{"formula": "orthorhombic NH6O2F", "sg": "#62", "xc": "r2SCAN+rVV10 shifted to the HSE06 gap", "refractive index at long wavelengths": 1.45, "electronic permittivity": 2.10, "refractive index at 589 nm": 1.46, "birefringence at long wavelengths": 0.097, "birefringence at 589 nm": 0.100, "Abbe number": 91}
{"formula": "monoclinic C11H20AuClN2", "sg": "#15", "xc": "r2SCAN+rVV10 shifted to the HSE06 gap", "refractive index at long wavelengths": 1.68, "electronic permittivity": 2.83, "refractive index at 589 nm": 1.71, "birefringence at long wavelengths": 0.165, "birefringence at 589 nm": 0.181, "Abbe number": 37}
{"formula": "orthorhombic lithium orthoniobate (Li3NbO4)", "sg": "#31", "xc": "r2SCAN shifted to the HSE06 gap", "refractive index at long wavelengths": 1.81, "electronic permittivity": 3.28, "refractive index at 589 nm": 1.84, "birefringence at long wavelengths": 0.006, "birefringence at 589 nm": 0.006, "Abbe number": 43}
{"formula": "NaLaCdCl6", "sg": "P-31c", "xc": "r2SCAN+rVV10 shifted to the HSE06 gap", "refractive index at long wavelengths": 1.75, "electronic permittivity": 3.06, "refractive index at 589 nm": 1.78, "birefringence at long wavelengths": 0.031, "birefringence at 589 nm": 0.034, "Abbe number": 38}
{"formula": "rhombohedral PdGeF6", "sg": "#148", "xc": "r2SCAN shifted to the HSE06 gap", "refractive index at long wavelengths": 1.56, "electronic permittivity": 2.43, "refractive index at 589 nm": 1.57, "birefringence at long wavelengths": 0.012, "birefringence at 589 nm": 0.016, "Abbe number": 47}
{"formula": "monoclinic Fe2Tl2Cl7", "sg": "#8", "xc": "r2SCAN+U+rVV10 shifted to the HSE06 gap", "refractive index at long wavelengths": 1.87, "electronic permittivity": 3.49, "refractive index at 589 nm": 1.94, "birefringence at long wavelengths": 0.018, "birefringence at 589 nm": 0.026, "onset of direct absorption at 1 per μm [eV]": 2.90}
{"formula": "MgHgSn2As4", "sg": "I-4", "xc": "r2SCAN+rVV10 shifted to the HSE06 gap", "refractive index at long wavelengths": 3.64, "electronic permittivity": 13.3, "refractive index at 589 nm": 4.52, "birefringence at long wavelengths": 0.003, "birefringence at 589 nm": 0.298, "onset of direct absorption at 1 per μm [eV]": 0.54}
{"formula": "Li4MnSnW2O12", "sg": "P1", "xc": "r2SCAN+U shifted to the HSE06 gap", "refractive index at long wavelengths": 2.26, "electronic permittivity": 5.10, "refractive index at 589 nm": 2.38, "birefringence at long wavelengths": 0.024, "birefringence at 589 nm": 0.039, "Abbe number": 13}
{"formula": "triclinic MgAgPO4", "sg": "#2", "xc": "r2SCAN shifted to the HSE06 gap", "refractive index at long wavelengths": 1.75, "electronic permittivity": 3.07, "refractive index at 589 nm": 1.77, "birefringence at long wavelengths": 0.033, "birefringence at 589 nm": 0.037, "Abbe number": 50}
{"formula": "orthorhombic InMgLaTe3", "sg": "#63", "xc": "r2SCAN+rVV10 shifted to the HSE06 gap", "refractive index at long wavelengths": 2.92, "electronic permittivity": 8.51, "refractive index at 589 nm": 3.47, "birefringence at long wavelengths": 0.164, "birefringence at 589 nm": 0.261, "onset of direct absorption at 1 per μm [eV]": 2.27}
{"formula": "cubic Pd2La2O7", "sg": "#227", "xc": "r2SCAN shifted to the HSE06 gap", "refractive index at long wavelengths": 2.64, "electronic permittivity": 6.98, "refractive index at 589 nm": 2.90, "onset of direct absorption at 1 per μm [eV]": 2.67, "calculated onset above band gap [eV]": 0.63, "onset of direct absorption at 10 per μm [eV]": 3.08}
{"formula": "cubic perovskite rubidium zinc fluoride", "xc": "r2SCAN shifted to the HSE06 gap", "refractive index at long wavelengths": 1.52, "electronic permittivity": 2.31, "refractive index at 589 nm": 1.53, "Abbe number": 91, "onset of direct absorption at 1 per μm [eV]": 7.69, "calculated onset above band gap [eV]": 1.33, "measured": "refractive index = 1.508 (powder, at 589 nm, grain immersion)"}